Task: estimate the HSE06+SOC result for holes in Mo2Se3S (P3m1).
Answer: peak thermoelectric power factor per relaxation time at 300 K 4.1 ×10¹⁰ W/(m K² s), peak thermoelectric power factor per relaxation time at 600 K 13 ×10¹⁰ W/(m K² s) and peak thermoelectric power factor per relaxation time at 900 K 28 ×10¹⁰ W/(m K² s)

Q: What does r²SCAN give for intermetallic Ba2Zn6In (P-3m1)?
A: The EFG tensor eigenvalue Vzz for Ba is -2.36 ×10²¹ V/m², the ηQ(Ba) is 0.00, the absolute value of eQV_zz/h at the barium nucleus is 13.5 MHz, the highest zero-field quadrupole resonance frequency of the Ba nuclei is 6.73 MHz, the EFG tensor eigenvalue Vzz for Zn is -2.03 ×10²¹ V/m² and the ηQ(Zn) is 0.09.

Task: estimate the r²SCAN result for Ti2FePdBi2 (I-42d).
Answer: EFG tensor eigenvalue Vzz for Ti -1.62 ×10²¹ V/m², ηQ(Ti) 0.73, absolute value of eQV_zz/h at the titanium nucleus 9.67 MHz, highest zero-field quadrupole resonance frequency of the Ti nuclei 1.95 MHz, EFG tensor eigenvalue Vzz for Fe 0.37 ×10²¹ V/m² and ηQ(Fe) 0.00

Task: estimate the r²SCAN result for intermetallic Co2MnAl (P4/mmm).
Answer: formation energy -0.36 eV/atom
When Co2MnAl (alloy, Pm-3m) is measured, the formation enthalpy is -110.4 kJ/mol, or -0.2861 eV/atom (298 K, high-temperature direct synthesis calorimetry).

Task: estimate the r2SCAN+rVV10 result for SmPaSe4 (samarium protactinium selenide) (C2/m).
Answer: b-axis electron effective mass 2.7 mₑ and electron mass parallel to the c-axis 4.9 mₑ

Q: What does r²SCAN give for face-centered cubic Au?
A: The atomic volume is 17.5 Å³/atom.
Measurements on Au (Fm-3m) find a volume of 16.96 Å³/atom (diffraction).

Task: estimate the HSE06 result for the (10-10) facet of intermetallic ScRu3Sn2 (P-3m1) (11.7 Å thick film).
Answer: DOS near EF (about ±0.2 eV) 0.331 states/eV per atom

Q: What does r2SCAN+U give for SrBiMn2O6 (strontium bismuth manganese oxide) (Cm)?
A: The elastic modulus c11 is 204 GPa, the elastic modulus c12 is 102 GPa, the elastic modulus c13 is 102 GPa, the elastic modulus c22 is 236 GPa, the elastic modulus c23 is 108 GPa and the elastic modulus c33 is 226 GPa.

Task: estimate the r²SCAN result for Al7Si8 (P-3) (no spin).
Answer: mass density 2.50 g/cm³, cohesion energy 4.05 eV/atom and density of states at the Fermi level 0.234 per eV per atom

Task: estimate the HSE06+SOC result for the In0.25Ga0.75As0.125Sb0.875/Al0.875Ga0.125As0.125Sb0.875 interface, pseudomorphic on GaSb(001).
Answer: conduction band discontinuity ΔEc (positive if higher in Al0.875Ga0.125As0.125Sb0.875) 0.655 eV, valence band discontinuity ΔEv (positive if higher in In0.25Ga0.75As0.125Sb0.875) 0.438 eV, calculated energy gap of In0.25Ga0.75As0.125Sb0.875 0.361 eV and calculated energy gap of Al0.875Ga0.125As0.125Sb0.875 1.45 eV

Task: estimate the r²SCAN result for In2AlN3 (P3m1) (at 10 GPa).
Answer: min. optical phonon freq. at Γ (imag. as negative) 64.85 cm⁻¹, average κL at 300 K 67.97 W/m·K, κ_lat ⊥ c at 300 K 77.01 W/m·K, c-axis κ_lat at 300 K 49.89 W/m·K and mean phonon thermal conductivity κph at 300 K, excluding phonon-isotope scattering 68.43 W/m·K

Task: estimate the r2SCAN+rVV10 result for MgCdTe2 (magnesium cadmium telluride) (P3m1).
Answer: hydrostatic pressure coefficient of the energy gap 83.7 meV/GPa, calculated dE_g/d ln V -3.37 eV, calculated change in the smallest direct energy gap per unit volumetric strain -3.37 eV and bulk modulus (K) 40.3 GPa

Task: estimate the r2SCAN+rVV10 result for C28H40O2 (P-1).
Answer: rigidity modulus 6.2 GPa, elastic modulus 15.5 GPa, Poisson's ratio 0.25, mass density 1.17 g/cm³, bulk modulus (K) 9.5 GPa and universal elastic anisotropy (AU) 3.7

Q: What does r2SCAN+rVV10 with HSE06 band edges give for a Ba_Sn center in Ba5SnTe6 (barium tin telluride) (C2/m) (under the most favorable growth conditions for the defect) (remark: Its formation energy is below zero at every Fermi level, so either the crystal takes up this defect in bulk, or a competing phase that would limit it isn't listed)?
A: The defect formation energy with EF halfway between the VBM and CBM is -0.27 eV.

Q: What does r²SCAN give for intermetallic Pd2AuIn2 (Cmc21)?
A: The reflectivity at 450 nm is 53 %, the reflectivity at 550 nm is 53 %, the reflectivity at 633 nm is 64 % and the reflectivity at 650 nm is 65 %.

Q: What does HSE06 give for L12 CrNi3 (remark: doubtful; without LO-TO splitting)?
A: The highest-frequency Γ mode without LO–TO splitting is 298 cm⁻¹.